We ran DFT-r2SCAN on CrB-type VB ([100] axis strained uniaxially by -1.5%) and found that its density of states within about 0.2 eV of the Fermi energy is 0.287 states/eV per atom, its mean carrier speed at the Fermi energy is 4.247 10⁵ m/s, its energy relative to the unstrained structure is 3.133 meV per atom and its longitudinal stress in uniaxial tension (+) or compression (−) is -7.420 GPa.

Measurements on PbO (phase not stated) find a formation enthalpy of -217.86 kJ/mol, or -1.129 eV/atom (298 K). We ran r²SCAN+rVV10 on lead oxide (PbO) in Aem2 and found that its formation energy from the elements is -1.24 eV per atom.

When MnPtTe4 in C2/m is calculated with r²SCAN+rVV10, the largest magnetic moment from the spin density integrated over an atomic sphere is 3.76 μB.

We ran DFT-HSE06 on lead telluride (Pb8Te) in R-3m and found that its calculated electronic band gap is 0.00 eV.

We ran r²SCAN+rVV10 on face-centered cubic Th(100)/body-centered cubic Mo(100) and found that its ideal work of separation is 4.00 J m-2, its shortest film–substrate distance is 2.79 Å and its contact potential difference is -0.30 eV.

When the (013) facet of vanadium chromium cobalt silicide (VCrCo2Si2) in P21/m is calculated with DFT-r2SCAN, the E_vac − E_F is 4.52 eV.

We ran r²SCAN+U on Cu11Mg4O15 in Pmm2 and found that its convex hull distance ΔE_hull is 34 meV per atom and its calculated density is 5.78 g/cc.

When a F-on-O antisite (FO) in PtOF2 in Pca21 is calculated with r²SCAN+rVV10 with HSE06 band edges, the (+1/0) thermodynamic transition level above the valence band edge is 1.31 eV, the (+1/0) thermodynamic transition level below the conduction band edge is 1.11 eV and the (0/-1) thermodynamic transition level above the valence band edge is 2.33 eV.

When barium samarium cobalt oxide (BaSm2CoO5) in Imm2 is calculated with DFT-HSE06 (remark: 4f moments left out), the largest local moment is 2.48 μB and the magnetic polarization J is 0.00 T.

We ran r²SCAN with HSE06 band edges on Mn on Mg's site in K2MgH4 in I4/mmm and found that its PL FWHM (300 K, electron capture, initial charge +3) is 0.69 eV.

We ran DFT-r2SCAN on double perovskite ScBa2SbO6 (ε_biax = +0.75% in the (001) plane) and found that its energy relative to the unstrained structure is 1.494 meV per atom and its average in-plane stress (tensile positive) is 2.254 GPa.

When titanium carbide (Ti5C4) in I4/m (lattice fixed to that of Ti5N4) is calculated with DFT-PBEsol, the mean nearest-neighbor separation is 2.032 Å and the mean distance between the carbon site and the 6 closest atoms is 2.092 Å.

When Sc5SiS4 in I4/m is calculated with DFT-r2SCAN, the ρλ figure of merit along the worst transport axis is 16.6 ×10⁻¹⁶ Ω m².

When intermetallic MgAl2(101) in I41/amd (outermost layer Al, subsurface Al, Al and Mg) is calculated with DFT-r2SCAN, the E_vac − E_F is 4.06 eV.

We ran DFT-r2SCAN on KLiMnO2 in C2/m and found that its mean-field critical temperature is 798 K, its Curie–Weiss temperature is -782 K, its spin-wave bandwidth is 84 meV and its maximum magnon velocity is 29 km/s.

When AlFeBO4 in Pnma is calculated with r²SCAN+U, the calculated density is 4.15 g/cc and the E_compound − E_competing phases is -10 meV per atom.

When FeRuTe4 in P2/m is calculated with DFT-r2SCAN, the root mean square displacement (RMSD) of Te along the crystallographic a axis at 298 K is 0.062 Å, the b-axis RMS displacement of Te at 298 K is 0.065 Å and the √⟨u_c²⟩ of Te at 298 K is 0.061 Å.

We ran HSE06 with spin–orbit coupling on hole-type charge carriers in tetragonal InLiO2 and found that its Seebeck coefficient S at T = 600 K and doping concentration 1e+18 cm⁻³ is 744 μV/K, its Seebeck coefficient S at T = 600 K and doping concentration 1e+19 cm⁻³ is 546 μV/K, its Seebeck coefficient S at T = 600 K and doping concentration 1e+20 cm⁻³ is 349 μV/K and its Seebeck coefficient S at T = 600 K and doping concentration 1e+21 cm⁻³ is 163 μV/K.

We ran DFT-r2SCAN on KNpO11N3 in C2/c and found that its B_0 is 15 GPa.

When Ti2Co in I4/mmm is calculated with HSE03, the density of states within about 0.2 eV of the Fermi energy is 0.626 states/eV per atom, the spin polarisation in the vicinity of the Fermi level is 12.12 % and the max. atomic spin moment m_s is 1.657 μB.

When K3In2Br5 in I4/mmm is calculated with DFT-HSE06 (remark: doubtful: it includes the strain energy of another functional's geometry), the formation energy from the elements is -1.45 eV per atom.

When thallium strontium niobium oxide (TlSr2NbO6) in P21/c is calculated with DFT-r2SCAN, the mean on-site interatomic force constant (IFC) for Tl is 225 N/m, the mean on-site interatomic force constant (IFC) for Sr is 108 N/m, the mean on-site interatomic force constant (IFC) for Nb is 413 N/m and the mean on-site interatomic force constant (IFC) for O is 155 N/m.

When N on S's site in Ga4SnS7 in Pc (site 2a at 0.22 0.24 0.93) is calculated with r²SCAN with HSE06 band edges (remark: further charges may be stable), the ZPL position for electron capture by a center of charge 0 is 2.47 eV, the Franck-Condon shift d_FC for capture of an electron by a center of charge 0 is 0.61 eV, the average phonon energy for electron capture in charge state 0 is 34 meV, the lower-bound Huang-Rhys factor for capture of an electron by the defect with charge 0 is 18.1, the classical electron capture barrier ΔE_b (initial charge 0) is 1.41 eV and the luminescence band maximum for radiative capture of an electron by the defect with charge 0 is 1.86 eV.

We ran DFT-r2SCAN on half-Heusler PtScSb(100) in F-43m (outermost layer half a layer of Pt, subsurface ScSb) and found that its Δz of surface Pt (positive away from the slab center) is -0.48 Å.

We ran DFT-HSE06 on a Bi-on-Sc antisite (BiSc) in bismuth scandium oxide (Bi3ScO6) in R-3 (position 3a, x/a = 0, y/b = 0, z/c = 0) (remark: further charges may be stable) and found that its (+2/0) thermodynamic transition level above the valence band edge is 1.26 eV and its (+2/0) thermodynamic transition level below the conduction band edge is 2.21 eV.

We ran r²SCAN+rVV10 shifted to the HSE06 gap on potassium thallium plutonium sulfide (K3TlPu2S6) in C2/m and found that its calculated blueshift of the absorption onset from the bandgap is 0.05 eV, its direct absorption edge (α = 10 μm⁻¹) is 1.29 eV, its 589 nm absorption coefficient due to k-conserving transitions is 11 per μm and its ideal solar cell efficiency for a 0.5 μm thick absorber with direct absorption only is 24.2 %.

Experiment gives CS2 (Cmce) a = 6.344, b = 5.524, c = 8.997 Å (single crystal, 143 K, single-crystal X-ray diffraction, on the paper's own axes). Experiment gives CS2 (Cmce) at ambient pressure a density of 1.554 g/cm³. We ran r²SCAN+D3(BJ) on CS2 in Cmce (at 0.5 GPa) and found that its lattice parameter a is 6.034 Å, its b-axis lattice constant is 5.283 Å, its calculated density is 1.740 g/cc, its mean nearest-neighbor separation is 1.552 Å and its mean first-shell distance at the S site is 1.552 Å.

When Sr3LaPt8 in R3m is calculated with DFT-r2SCAN, the 5d orbital population per La atom (occupied states) is 2.3, the E_F-referenced center of mass of the occupied La 5d partial DOS is -3.30 eV, the 4f orbital population per La atom (occupied states) is 0.2, the E_F-referenced center of mass of the occupied La 4f partial DOS is -2.58 eV, the 5d orbital population per Pt atom (occupied states) is 9.1 and the E_F-referenced center of mass of the occupied Pt 5d partial DOS is -3.27 eV.

When intermetallic PdAgAuBi in F-43m is calculated with DFT-r2SCAN, the free-carrier plasma frequency is 5.48 eV, the rms band velocity at the Fermi level is 10.6 ×10⁵ m/s and the product of electrical resistivity ρ and carrier mean free path λ is 17.3 ×10⁻¹⁶ Ω m².

When intermetallic Ca5Al2 in Ibam is calculated with DFT-r2SCAN, the average volume per atom is 32.0 Å³ per atom.

When RbCd4AsP2 in R-3m is calculated with r²SCAN+rVV10 shifted to the HSE06 gap, the refractive index in the long-wavelength limit is 3.39, the electronic contribution to the dielectric constant is 11.5, the refractive index at 589 nm is 4.48, the long-wavelength birefringence is 0.432, the birefringence at 589 nm is 0.459 and the direct absorption edge (α = 1 μm⁻¹) is 0.57 eV.

When intermetallic CoNi2Be3 in Cmmm is calculated with DFT-r2SCAN, the ratio of absorption cross-section to particle volume for a small sphere suspended in water at wavelengths of 400 to 700 nm is 16 μm²/μm³ and the ratio of absorption cross-section to particle volume for a small sphere suspended in water at wavelengths of 700 to 1350 nm is 5.2 μm²/μm³.